| Compound | Symmetry | Case | Functional | Remark | Result | lab value |
|---|---|---|---|---|---|---|
| CuPdPuO6 | P-1 | - | r²SCAN+U | - | net magnetic moment 0.22 μB per atom | - |
| Cs2TcI5Cl | I4mm | - | r²SCAN+rVV10 | - | energy above hull 16 meV/atom; cohesive energy 2.98 eV/atom; density 4.81 g/cm³; formation energy with spin-orbit coupling -1.108 eV/atom | - |
| Ca2TeSe | R-3m | - | r²SCAN+rVV10 | - | shear modulus 31.7 GPa; Young's modulus 77.7 GPa; Poisson ratio 0.22; density 4.14 g/cm³; hydrostatic bulk modulus 47.0 GPa; universal anisotropy index 0.44 | - |
| Ge₂LaRu | Pnma, No. 62 | - | r²SCAN | - | field gradient Vzz (La) -4.14 ×10²¹ V/m²; field gradient's asymmetry (La) 0.48; quadrupole coupling size (La) 20.6 MHz; highest NQR line (La) 4.31 MHz; field gradient Vzz (Ru) -4.37 ×10²¹ V/m²; field gradient's asymmetry (Ru) 0.19 | - |
| S₆SiW₂ | P3̄m1, No. 164 | temperature: 300 | r²SCAN+rVV10 | - | lattice thermal conductivity in its best direction at 300 K by the Boltzmann equation in r2SCAN 124.33 W/(m K); mean lattice thermal conductivity with one isotope of each element at 300 K by the Boltzmann equation in r2SCAN 104.29 W/(m K); share of the heat-carrying phonons' scattering that is by four-phonon collisions at 300 K by the Boltzmann equation in r2SCAN 5.0 %; free path beyond which half of the heat is carried at 300 K by the Boltzmann equation in r2SCAN 269.8 nm; lattice thermal conductivity along a at 300 K by the Boltzmann equation in r2SCAN 124.33 W/(m K); lattice thermal conductivity along b at 300 K by the Boltzmann equation in r2SCAN 124.33 W/(m K) | - |
| half-Heusler BiHoNi | - | - | HSE | - | undoped Seebeck coefficient (300 K) 156 μV/K; undoped Seebeck coefficient (600 K) 68 μV/K; undoped Seebeck coefficient (900 K) 37 μV/K | - |
| F₄Si | I4̄3m, No. 217 | - | r²SCAN | - | volume 15.5 Å³ per atom | volume 15.83 Å³/atom (diffraction) |
| RuTa₂V | Fm3̄m, No. 225 | - | r²SCAN | - | mean Bader basin volume (Ta) 15.4 Å³; mean Bader basin volume (V) 11.9 Å³; mean Bader basin volume (Ru) 19.8 Å³ | - |
| Cu₂GeS₄Sr | P3₂21, No. 154 | negative charge carriers (e⁻) | r²SCAN with spin–orbit coupling | - | Seebeck coefficient at 600 K (doping 1e+18 per cm³) -604 μV/K; Seebeck coefficient at 600 K (doping 1e+19 per cm³) -407 μV/K; Seebeck coefficient at 600 K (doping 1e+20 per cm³) -216 μV/K; Seebeck coefficient at 600 K (doping 1e+21 per cm³) -67 μV/K | - |
| K2Co(CO3)2·4H2O | P21/c | (100) surface, ending in H over O, from the bulk band edges | r²SCAN+U+rVV10 | - | surface ionization energy 5.27 eV | - |
| AgF₁₂Rh₂ | P1̄, No. 2 | - | r²SCAN+rVV10 | without LO-TO splitting | highest zone-center phonon frequency 707 cm⁻¹ | - |
| Na3Sr2PaS6 | C2/m | - | HSE | - | calculated least direct gap 3.36 eV; calculated band gap with spin-orbit coupling 3.28 eV; calculated least direct gap with spin-orbit coupling 3.28 eV | - |
| Ca₃Ti₂O₇(100) (Cmc2₁) grown on antimony trisulfide (100) (Pnma) | - | - | r²SCAN+rVV10 | - | work of separation 0.453 J/m²; shortest distance across 2.03 Å; interface dipole -1.82 eV | - |
| As₂PSn₃ | I4/mmm, No. 139 | - | r²SCAN | - | nearest neighbours (Sn–P) 2.77 Å; nearest neighbours (Sn–As) 2.84 Å | - |
| beryllium/cadmium sulfide (101̄0) | - | - | r²SCAN with HSE06 band edges | this method failed a lab check: a barrier's change between two contacts on one III–V crystal; this method failed a lab check: a barrier's change between two nitrides or other such compounds on Si or Ge | electron barrier -0.22 eV; hole barrier 2.38 eV | - |
| AgLa₃S₇Si | P6₃, No. 173 | - | DD-RSH-CAM | - | calculated band gap by DD-RSH-CAM 3.06 eV | - |
| La6InGa | P4/mmm | - | r²SCAN | - | Curie temperature 49 K; mean field temperature 69 K | - |
| CrMn₂NSb | P4/mmm, No. 123 | - | r²SCAN | - | states at Fermi level with spin-orbit coupling 0.32 per eV per atom | - |
| tetragonal perovskite O₃SrZr | - | Li(Sr) center, at the allowed chemical potentials that minimize its formation energy | r²SCAN with HSE06 band edges | further charges may be stable; The perfect crystal gains by a distortion that a defect or a carrier set off in another calculation, so it is probably unstable at 0 K, and these numbers are for the undistorted form | formation energy with Fermi level in mid gap 0.45 eV | - |
| Cl₁₅MnZr₆ | Im3̄m, No. 229 | - | HSE | - | sizes of the largest moments within atomic spheres (Mn) 0.48 μB; sizes of the largest moments within atomic spheres (Zr) 0.17 μB | - |
| FeSi-type RhSn(210) surface | - | - | r²SCAN | - | work function 4.55 eV | - |
| Cu₆GaZn₃ | P2₁/m, No. 11 | - | r²SCAN | - | bulk modulus 139 GPa | - |
| CN₂OSn₂ | Pccn, No. 56 | - | r²SCAN with spin–orbit coupling | - | undoped Seebeck coefficient with scattering by density of states (900 K) 149 μV/K | - |
| Ag₃SiY₂ | Fmmm, No. 69 | - | r²SCAN | - | reflectance (450 nm) 37 %; reflectance (550 nm) 54 %; reflectance (633 nm) 60 %; reflectance (650 nm) 62 % | - |
| GaInMgS₄ | I4̄, No. 82 | - | r²SCAN shifted to the HSE06 gap | - | refractive index at long wavelengths 2.24; electronic permittivity 5.00; refractive index at 589 nm 2.34; birefringence at long wavelengths 0.009; birefringence at 589 nm 0.010; Abbe number 16 | - |
| K2BaPuBr8 | P2/m | - | r²SCAN+U | - | net magnetic moment 0.33 μB per atom | - |
| CHf₂Tl MAX phase(0001) surface | - | - | r²SCAN | - | surface energy 1.80 J/m² | - |
| Ag₂F₅(001) surface | P1̄, No. 2 | F-terminated, with F and 2 Ag beneath, from the bulk band edges | r²SCAN | - | surface ionization energy 7.98 eV | - |
| Hg₇Rb₂ | P3̄m1, No. 164 | - | r²SCAN | - | colour CIELAB (L*) 66; colour CIELAB (a*) -4; colour CIELAB (b*) -12; colour CIELAB (C*) 12 | - |
| Ag₂MgSiTe₄ | I4̄2m, No. 121 | Mg(Ag) center, at the allowed chemical potentials that minimize its formation energy | r²SCAN+rVV10 with HSE06 band edges | - | formation energy with Fermi level in mid gap 0.62 eV | - |
| thorium oxysulfide (001) (P4/nmm) deposited on cobalt(II,III) oxide (100) (Fd3̄m) | - | - | r²SCAN+rVV10 with HSE06 band edges | - | valence offset (film less substrate) 0.41 eV; conduction offset (film less substrate) -0.95 eV | - |
| Zn₅Zr | Cmmm, No. 65 | - | r²SCAN | - | elastic constant (C11) 180 GPa; elastic constant (C12) 85.5 GPa; elastic constant (C13) 44.8 GPa; elastic constant (C22) 141 GPa; elastic constant (C23) 72.1 GPa; elastic constant (C33) 185 GPa | - |